Calculated properties

[PET-OMat-S+D3(BJ) (machine-learned potential)] HP1-SiS2, +2.4% axial strain in the [010] direction (remark: without LO-TO splitting): highest phonon wavenumber at q = 0 (without LO–TO splitting) = 592 cm^-1; vs observed: unstrained SiS2 (bulk chain structure of edge-sharing tetrahedra, Ibam): highest zone-centre phonon 630 cm⁻¹ (Raman)
[DFT (r2SCAN)] orthorhombic CsOsTaO6 (No. 74): mean atoms-in-molecules (AIM) basin volume for Cs = 35.8 Å3, mean atoms-in-molecules (AIM) basin volume for Os = 9.9 Å3, mean atoms-in-molecules (AIM) basin volume for Ta = 9.0 Å3, mean atoms-in-molecules (AIM) basin volume for O = 13.9 Å3
[DFT (PBEsol)] Pb3ZrTiRuO9 (Amm2), +2.4% biaxial strain in the (100) plane (remark: doubtful: the k-mesh, or the interpolation on it, may be too coarse): atomic volume = 13.2 Å³ per atom
[r2SCAN+rVV10] Au (111)/PtS2 monolayer contact: rigid work of separation = 0.751 J m⁻², monolayer–substrate separation = 2.551 angstrom, contact work function = 5.194 eV, vacuum level change (sheet-covered minus bare surface) = -0.122 eV
[DFT (r2SCAN)] orthorhombic Hf2PdPt (No. 38): minimum Hf–Pt interatomic distance = 2.75 angstrom, minimum Hf–Pd interatomic distance = 2.76 angstrom
[r2SCAN+U] KFeCr2O8 (C2/m): Neel temperature = 12 K, mean-field transition temperature TMF = 25 K, θCW = -29 K, magnon band width = 2.8 meV, spin-wave velocity along the fastest direction = 1.9 km s⁻¹, lowest spin-wave speed c_min = 0.19 km s⁻¹
[DFT (r2SCAN)] tetragonal TiTaZn2 (No. 123): C11 = 263 GPa, C12 = 68.3 GPa, C13 = 107 GPa, C33 = 191 GPa, C44 = 123 GPa, C66 = 41.7 GPa
[r2SCAN+U+rVV10] monoclinic MnGe2Se4 (No. 12): largest atomic magnetic moment = 4.45 μB, magnetization = 0.00 T, energy of the lowest non-ferromagnetic order relative to the ferromagnetic state = -20 meV per magnetic atom